hybrid DFT (HSE06) run on orthorhombic BaSi2 [Pnma] finished: calculated minimum vertical band gap = 1.484 eV; vs observed: BaSi2 (Pnma): smallest direct gap = 1.39 eV (film, 500 nm, 295 K, direct absorption edge from photocurrent spectrum)
hybrid DFT (HSE06) run on Cs₂GeSe₄(111̄) surface [C2/m, #12], terminated by Cs over Se, from the bulk band edges finished: surface electron affinity = 2.1 eV
TPSS run on AuCo5Sn6 [P-3m1] finished: magnetic moment per atom = 0.3 μ_B/atom
DFT (r2SCAN) run on YNiGaGe₂(131) surface [Cmmm, #65], terminated by NiGaGe₂ over 2 Y finished: shift of the outer Ni atoms toward the vacuum, relative to the slab midplane = -0.35 Å, shift of the outer Ga atoms toward the vacuum, relative to the slab midplane = -0.26 Å
DFT (r2SCAN) run on BaMgCu2P2 [P-3m1], +0.5% biaxial strain in the (11-20) plane finished: length of lattice vector a = 4.078 Å, unit-cell edge length c = 7.890 Å, density = 5.144 g/cc, average distance from each atom to its closest neighbor = 2.575 Å, min. Cu–1NN distance = 2.361 Å, maximum first-shell bond length around copper = 2.370 Å
DFT (r2SCAN) run on AgCdGaTe₃ [Cm, #8] finished: constant-volume temperature coefficient of the bandgap at 300 K = -0.09 meV/K, fixed-lattice el-ph contribution to ΔEg(ZPR) = -21 meV, fixed-lattice el-ph ΔEg(300 K) including ZPR = -41 meV
hybrid DFT (HSE06) run on K6Si2O7 [P21/c], Ba on K's site, site 4e at 0.29 0.53 0.05 finished: (+/0) donor level above the valence band = 5.11 eV, (+/0) donor level below the conduction band = 0.14 eV
r²SCAN+U run on FeF4 [Fdd2] finished: saturation magnetization = 0.00 T, ferromagnetic stabilization energy relative to the lowest competing magnetic order = -10 meV per magnetic atom
r²SCAN+rVV10 run on cubic potassium hexabromoiridate(IV) (remark: metallic, and in good metals electrons carry most of the heat) finished: B/G ratio = 3.08, speed of longitudinal sound waves = 2.52 km/s, transverse sound velocity = 1.20 km/s, average speed of sound = 1.35 km/s, θD = 131 K, glass limit of κ_lat = 0.29 W/m·K
DFT (r2SCAN) run on IrB2 [C2/m], (20-1) surface finished: surface formation energy = 1.0 J m⁻²
WC run on LiZrRhGe [F4̄3m, #216] (remark: without LO-TO splitting) finished: maximum zone-center phonon frequency (no LO-TO splitting) = 408 cm-1
revPBE run on AlB2-type chromium diboride finished: bulk modulus B = 239 GPa; vs observed: bulk modulus = 230 GPa (powder, high-pressure X-ray diffraction)
HSE06+D3(BJ) run on GaSe [C2/m], on the lattice of GaTe finished: calculated bandgap energy = 1.3 eV; vs observed: unstrained GaSe (P-6m2): band gap = 1.99 eV (band-edge photoluminescence peak)
r²SCAN+rVV10 run on Pt2SnS6 [C2/m], at 600 K finished: median group speed of heat-carrying modes in the direction of best heat conduction = 2.8 km/s, median τph (heat carriers, highest-κ direction) = 19 ps
hybrid DFT (HSE06) run on CaPdGa₆ [P4/mmm, #123] finished: elastic stiffness c33 = 127.8 GPa, elastic stiffness c44 = 31.39 GPa, Poisson's ratio (Voigt–Reuss–Hill average) = 0.309, aggregate compressional wave velocity VP = 4.279 km/s, aggregate shear-wave velocity VS = 2.251 km/s, ΘD (elastic) = 280.2 K
DFT (r2SCAN) run on Pd₈Cu₂In [C2/m, #12] finished: In NQCC (absolute value) = 38.9 MHz, In NQR frequency ν_NQR (highest line) = 6.38 MHz
DFT (r2SCAN) run on CaPdPb [Pnma, #62] finished: ⟨V_Bader⟩(Ca) = 14.6 Å³, ⟨V_Bader⟩(Pd) = 27.0 Å³, ⟨V_Bader⟩(Pb) = 29.7 Å³
r²SCAN+rVV10 run on PbAuCl₃ [P2₁/c, #14] finished: mean Bader effective charge QB of Pb = 1.32 e, mean Bader effective charge QB of Au = 0.33 e, mean Bader effective charge QB of Cl = -0.55 e
DFT (r2SCAN) run on La₁₂ZnAl₃ [P4/mmm, #123] finished: CIELAB lightness L* = 88, colour parameter a* = -1, color parameter b* = 2, chroma in the CIE L*a*b* colour space = 2
DFT (r2SCAN) run on NbMoTi2O8 [C222], -4.5% biaxial strain in the (001) plane, other dimensions held finished: spin polarization near the Fermi level = 68.21 %, largest on-site spin moment = 2.041 μB, E(ε) − E(0) = 65.37 meV/atom, average in-plane normal stress (+ tensile, − compressive) = -19.71 GPa
SevenNet-l3i5 (machine-learned potential) run on LiAu₄ [Immm, #71] finished: lowest ω_opt(Γ) (< 0 if imaginary) = 39.72 cm-1
r²SCAN+rVV10 shifted to the HSE06 gap run on Cs₄V₂Se₇ [C2/m, #12] finished: calculated energy difference ΔE (absorption onset minus band gap) = 0.05 eV, E_onset (direct absorption, α = 10/μm) = 1.72 eV, optical absorption coefficient for vertical transitions at a wavelength of 589 nm = 29 per μm, ideal solar cell efficiency for a 0.5 μm thick absorber with direct absorption only = 31.1 %
SG4 run on NbMoS₂Se₂ [Imm2, #44], neutral selenium monovacancy (next to 3 Mo), 24-site supercell, all Δμ = 0 relative to the elemental phases (remark: doubtful: it includes the strain energy of another functional's geometry) finished: formation enthalpy = 3.3 eV
PBEsol+DMFT run on ScTiAl₆ [P6̄m2, #187] finished: largest persistent d-electron local moment in the paramagnet = 0.214 μB, max. instantaneous d moment = 1.679 μB, mass enhancement m*/m = 1.099